Al₃Hf₂Nb₂ (space group P6/mmm)
functional: HSE06 hybrid DFT
formation energy per atom: -0.3 eV/atom

BaIn₂O₄ (space group P2₁/m), +1.6% biaxial strain in the (100) plane, other dimensions held
functional: HSE06 hybrid DFT
theoretical band gap Eg: 3.5 eV
observed: unstrained BaIn2O4 (monoclinic, P21/c): band gap = 2.8 eV (powder, diffuse reflectance)

Cu₂Ga₂LaPt (space group Cmmm)
functional: r2SCAN meta-GGA
theoretical band gap Eg: 0.0 eV

Cu2GeTeS2 (space group Imm2)
functional: r2SCAN meta-GGA
convex hull distance ΔE_hull: 25 meV atom⁻¹
cohesive energy (E_coh): 3.61 eV/atom
mass per unit volume: 5.19 g/cc
formation energy E_f calculated with spin–orbit coupling (SOC): -0.298 eV/atom

C₈H₉BCuF₆N₄ (space group P4/nbm)
functional: r2SCAN+rVV10
convex hull distance ΔE_hull: 228 meV atom⁻¹
cohesive energy (E_coh): 4.82 eV/atom
mass per unit volume: 1.93 g/cc

YMg12 (space group I4/mmm)
functional: r2SCAN meta-GGA
plasma frequency: 4.53 eV
rms electron group velocity at EF: 7.19 ×10⁵ m/s
λ × ρ0: 18.4 ×10⁻¹⁶ Ω m²
lowest Drude plasma frequency: 4.05 eV
highest plasma frequency ωp in any direction: 5.38 eV
ρλ product along the best axis: 13.8 ×10⁻¹⁶ Ω m²

C26H31NO4 (space group P1)
functional: r2SCAN+rVV10 shifted to the HSE06 gap
index of refraction at 589 nm along a principal axis tilted 13° from a: 1.66
refractive index at 39° from [001] at a wavelength of 589 nm: 1.76
refractive index at 589 nm for light polarized at 51° to b: 1.81

CoGdSi (space group P4/nmm)
functional: r2SCAN meta-GGA
worst-axis resistivity scaling figure of merit ρ0 × λ: 42.3 ×10⁻¹⁶ Ω m²

Ru₃Ta₂Y (space group P4/mmm)
functional: r2SCAN meta-GGA
worst-axis resistivity scaling figure of merit ρ0 × λ: 114 ×10⁻¹⁶ Ω m²

Mo₂SSe₇W₂ (space group P3m1), +1.5% biaxial strain in the (0001) plane, other dimensions held
functional: r2SCAN+rVV10
directional harmonic mean hole mass ⟨1/mh*⟩⁻¹: 1.045 m_0
E_strain: 6.454 meV atom⁻¹
⟨σ∥⟩ (tension positive): 3.442 GPa

ScSb3Te6 (space group R-3m), holes
functional: r2SCAN + SOC
remark: The undoped crystal's own electrons and holes change the coefficient by 10 μV/K or more up to 10¹⁸ per cm³ at 600 K and up to 10¹⁹ at 900 K, and the second set's often at heavier doping and lower temperature too. Those values, of which some even have their sign reversed, hang on the gap, and on giving electrons and holes the same relaxation time. r2SCAN usually makes a gap too narrow. HSE06 gives these bands a gap of 0.87 eV
maximum power factor divided by relaxation time at 300 K: 18 ×10¹⁰ W/(m K² s)
maximum power factor divided by relaxation time at 600 K: 29 ×10¹⁰ W/(m K² s)
maximum power factor divided by relaxation time at 900 K: 34 ×10¹⁰ W/(m K² s)

CO₄Ti₈ (space group P4̄m2), neutral native titanium interstitial (Tiᵢ), 26-atom cell, from the pure elements
functional: HSE06 hybrid DFT
remark: doubtful: it includes the strain energy of another functional's geometry
energy of formation: 5.4 eV